Calculated properties

- Ba2Ir2Ga (C2/c): DFT (r2SCAN) theoretical band gap 0.0 eV
- Cs2HgSe2 (I4/mmm): GW (G0W0 from PBE) theoretical band gap 3.5 eV; vs expt.: Cs2HgSe2 (Pbam): optical gap 3.0 eV (at an unstated temperature, by diffuse reflectance, on a powder)
- Ca6CeO8 (Fm-3m): hybrid DFT (HSE06) theoretical band gap 4.8 eV
- Y3NO3 (R-3m): HISS theoretical band gap 3.9 eV
- TaAu2Cu (P4mm): PBEsol+SOC theoretical band gap 0.0 eV
- VMnFe5Co (C2/m): DFT (r2SCAN) theoretical band gap 0.0 eV
- RbTi2Cl7 (P2_1/m): hybrid DFT (HSE06) theoretical band gap 2.8 eV
- NH4Mg3AlSi3O10(OH)2 (P21): hybrid DFT (HSE06) theoretical band gap 6.4 eV
- AsTe (Fm-3m): r2SCAN+rVV10 theoretical band gap 0.0 eV
- Li2AgUCl8 (P-1): hybrid DFT (HSE06) theoretical band gap 2.1 eV
- half-Heusler LiAlSn: hybrid DFT (HSE06) theoretical band gap 0.5 eV
- Hg2PaCl5 (I4/mmm): hybrid DFT (HSE06) theoretical band gap 0.0 eV
- GaAlN2 (P3m1): DFT (r2SCAN) theoretical band gap 3.4 eV
- Pd5InBi (P4/mmm): hybrid DFT (HSE06) theoretical band gap 0.0 eV
- hexagonal Sb2Te (P-3m1), +1.5% biaxial strain parallel to (10-10): rVV10 theoretical band gap 0.0 eV
- Mg2HgZn2O5 (R3m), 6 GPa: hybrid DFT (HSE06) theoretical band gap 1.3 eV